monoclinic BaCaZn2O4 (P21/c, No. 14) by DFT-r2SCAN → magnetization M 0.0 Bohr magnetons per atom
CoO2H (Pbcn), no spin by r2SCAN+rVV10 → V/N 7 Å^3/atom [measured: CoO2H (P63/mmc): volume = 7.77 Å³/atom (diffraction)]
orthorhombic MgSeO4 (Pnma, No. 62), C at the O position, site 8d at 0.12 0.05 0.33, in equilibrium with the phases into which the crystal would decompose by r2SCAN with HSE06 band edges (remark: further charges may be stable) → midgap formation energy 5.41 eV
trigonal CaScCu2Si2 (P-3m1, No. 164), on the lattice of CaScCu2Ge2 by DFT-PBEsol (remark: without LO-TO splitting) → highest phonon wavenumber at q = 0 (without LO–TO splitting) 317 cm⁻¹
CdCl2-type CoCl2 (R-3m, No. 166), on the r2SCAN+U+rVV10 structure by HISS → calculated smallest direct band-gap energy E_g,dir 5.32 eV [measured: optical gap = 3.35 eV (single crystal, charge-transfer absorption edge)]
monoclinic ZrVO4 (P2/c, No. 13) by r2SCAN+U → energy above the ground-state hull 5 meV/atom, mass density 5.48 g/cm³
AlB2-type MnB2, +1.12% shear strain between [0001] and [11-20] by PBEsol+SOC → magnetization M 0.0 Bohr magnetons per atom [measured: unstrained MnB2 (AlB2 type, P6/mmm): saturation moment per atom = 0.0833 μB (bulk magnetic measurements)]
ZnMo2O4 (C2/c) by r2SCAN+U → mass density 6.06 g/cm³
tetragonal Ba3Ca12Mg (P4/mmm, No. 123) by DFT-r2SCAN (remark: metallic, and in good metals electrons carry most of the heat) → B/G 2.42, longitudinal wave velocity 3.32 km s⁻¹, speed of sound (transverse waves) 1.72 km s⁻¹, average elastic wave velocity v_m 1.92 km s⁻¹, T_Debye 160 K, minimum lattice contribution to the thermal conductivity 0.30 W/(m K)
monoclinic TiC2N6H12F6 (C2/m, No. 12) by r2SCAN+rVV10 → calculated energy band gap 3.1 eV
GdHIF (R-3m) by r2SCAN+rVV10 → EFG V_zz (Gd) 2.55 ×10²¹ V/m², gadolinium electric field gradient (EFG) asymmetry parameter 0.01, magnitude of the Gd quadrupole coupling constant 78.2 MHz, max. NQR freq. (Gd) 39.1 MHz, EFG V_zz (H) -0.45 ×10²¹ V/m², hydrogen electric field gradient (EFG) asymmetry parameter 0.00
CaTi2O4-type MgAl2O4, Al vacancy, in the growth that favours it most by r2SCAN with HSE06 band edges → formation energy (charge +1, Fermi level at VBM) 4.13 eV, formation energy (charge -2, Fermi level at VBM) 7.31 eV, formation energy (charge -3, Fermi level at VBM) 10.25 eV
ZrCdZn2 (P4/mmm), (101) surface by DFT-r2SCAN → work function 3.9 eV
monoclinic KLiAgI3 (P21/m, No. 11) by r2SCAN+rVV10 → magnitude of the Li quadrupole coupling constant 0.036 MHz, max. NQR freq. (Li) 0.020 MHz, EFG V_zz (Ag) 2.77 ×10²¹ V/m², silver electric field gradient (EFG) asymmetry parameter 0.67
R-3 La4Ti3O12(10-14) on F-43m GaAs(100) by r2SCAN+rVV10 → work of separation 1.32 J/m2, d_min (film–substrate) 1.85 angstrom, interface dipole -2.13 eV
CaEuAl3O7 (P21) by DFT-HSE06 → calculated energy band gap 3.2 eV
orthorhombic KAlS3 (Cmc21, No. 36) by PET-OMAD-S (machine-learned potential) (remark: without LO-TO splitting) → highest phonon wavenumber at q = 0 (without LO–TO splitting) 471 cm⁻¹
MgPt2In (Pmm2) by DFT-r2SCAN → unscreened Drude plasma frequency ħω_p 7.18 eV, minimum unscreened plasma energy over polarizations 5.98 eV, lowest bulk plasmon energy 15.00 eV, plasmonic figure of merit −ε′/ε″ at 633 nm 0.63, opaque-surface solar absorptance α_sol 32 %, visible transmittance T_vis at a film thickness of 10 nm 35 %
TeOSe (P21/m) by HSE12 → calculated energy band gap 2.2 eV
monoclinic Mn3(AsO4)2 (P21/c, No. 14) by r2SCAN+U → average second-order on-site IFC of Mn atoms 136 N/m, average second-order on-site IFC of As atoms 781 N/m, average second-order on-site IFC of O atoms 252 N/m
Na3Al(HPO4)(PO4)(OH) (C2/m), electrons by r2SCAN + SOC → thermopower at 900 K for a doping level of 1e+18 cm⁻³ -554 uV/K, thermopower at 900 K for a doping level of 1e+19 cm⁻³ -358 uV/K, thermopower at 900 K for a doping level of 1e+20 cm⁻³ -172 uV/K
tetragonal YbMn4Al8(110) slab (I4/mmm, No. 139), terminated by a half-occupied layer of Mn over 2 Al by DFT-r2SCAN → γ_surf 1.7 J/m2
orthorhombic Pt5NiAs (Pmmm, No. 47), Ge at the As position, 1 in 4 by PBEsol+DMFT → max. long-lived d moment (PM state) 0.550 μB, largest instantaneous d-electron local moment 1.065 μB
MgNiO2 (R-3m) by r2SCAN+U → mass density 5.18 g/cm³, decomposition energy (negative if stable) 10 meV/atom
rhombohedral PAt3 (R-3, No. 148) by PET-MAD-S 1.6+D3(BJ) (machine-learned potential) (remark: doubtful: it relaxed to a cell whose proportions differ from the given one's by over 8%) → lowest optical phonon frequency at Γ (imaginary shown as negative) 25.07 cm⁻¹
Mg2IrH5 (I4mm) by r2SCAN shifted to the HSE06 gap → static refractive index n(0) 2.39, high-frequency dielectric constant ε_∞ 5.72, refractive index at 589 nm 2.54, optical anisotropy Δn in the long-wavelength limit 0.229, birefringence value (Δn) at λ = 589 nm 0.327, lowest photon energy with direct absorption coefficient α_dir ≥ 1 μm⁻¹ 3.10 eV
orthorhombic Y5Ge2Bi2 (Cmce, No. 64) by r2SCAN+rVV10 → position of the reflectivity dip 430 nm, reflectivity at the dip 37 %
cubic Ra2CaWO6(110) slab (Fm-3m, No. 225), 6.0 Å film by DFT-r2SCAN → γ_surf 1.0 J/m2
orthorhombic Mg2OSe (Pmmn, No. 59), Tm at the Mg position, site 2a at 0.25 0.25 0.17 by r2SCAN with HSE06 band edges (remark: further charges may be stable) → 300 K emission peak width (FWHM) for capture of a VBM hole by the 0 charge state 0.39 eV
NiMoO4 (Cmcm) by r2SCAN+U → bulk elastic modulus 75 GPa
LaAu6Si2 (P4/mmm) by DFT-r2SCAN → C11 161 GPa, C12 76.1 GPa, C13 125 GPa, C33 155 GPa, C44 38.4 GPa, C66 16.2 GPa
orthorhombic ordered Mg0.25Zn0.75O (Pmn21, No. 31), Mg diffusion via vacancies, ion charge: 2, path: the easiest by HSE06 on a learned potential's paths → activation energy for migration solely on the moving element's own sublattice 2.89 eV